According to r²SCAN+U, FeScIn2O6 (R3) has a rms displacement at 298 K (O, c) of 0.078 Å and a rms displacement at 298 K (O, perpendicular to c) of 0.071 Å.
According to DFT (r2SCAN), Ag5Al2F12 (C2/m) has an energy above hull of 66 meV/atom, a cohesive energy of 3.98 eV/atom and a density of 5.18 g/cm³.
At the r²SCAN+rVV10 level, U2O3Cl4 (C2/m) shows an energy above hull of 42 meV/atom, a cohesive energy of 5.58 eV/atom, a density of 5.35 g/cm³ and a formation energy with spin-orbit coupling of -2.737 eV/atom.
At the DFT (LDA) level, TiTa2Ir (P42/mmc) shows a volume of 16.0 Å³/atom.
At the r²SCAN with HSE06 band edges level, a substitutional Ta impurity at the In site (Ta_In) in bixbyite In2O3 (24d site (0.28, 0, 0.25), growth conditions most favorable to the defect) (remark: further charges may be stable; Its formation energy is below zero at every Fermi level, so either the crystal takes up this defect in bulk, or a competing phase that would limit it isn't listed) shows a formation energy with Fermi level in mid gap of -2.77 eV.
According to DFT (r2SCAN), CaRu2C2 (I4/mmm) has an interband ε2 (0.5 eV) of 26, an interband ε2 (0.75 eV) of 19, an interband ε2 (1 eV) of 12, an interband ε2 (1.25 eV) of 11, an interband ε2 (1.5 eV) of 10 and an interband ε2 (2 eV) of 9.6.
At the SevenNet-0 (machine-learned potential) level, Cd4S3Te (Cmmm) shows a shear modulus (Hill average) of 18.79 GPa, a Young's modulus (Hill average) of 51.26 GPa, a Poisson's ratio (Hill average) of 0.364, a longitudinal speed of sound in a polycrystal of 3.789 km/s, a transverse speed of sound in a polycrystal of 1.752 km/s and an elastic Debye temperature of 207.1 K.
At the DFT (r2SCAN) level, Ba3EuPa2O9 (C2) shows a sizes of spin moments (with spin-orbit coupling, Eu) of 6.50 μB and a net spin moment (with spin-orbit coupling) of 6.92 μB per formula unit.
In the lab, AgNbO3 (Pbcm) shows a band gap of 2.8 eV (polycrystal, UV-vis absorption). At the vdW-DF2 level, AgNbO3 (Pbcm) shows a calculated band gap of 2.00 eV.
According to r²SCAN+rVV10, the (100) face of KBiP2S7 (P21/c) (S termination above S and BiS, from the bulk band edges) has a surface ionization energy of 6.68 eV.
At the r²SCAN+U level, MgVO3 (Cmcm) (remark: without LO-TO splitting) shows a highest zone-center phonon of 993 cm-1.
According to r²SCAN+U, Cu3(PO4)2·H2O (C2/c) has a mean Bader charge (Cu) of 1.33 e, a mean Bader charge (H) of 0.65 e, a mean Bader charge (P) of 3.88 e and a mean Bader charge (O) of -1.45 e.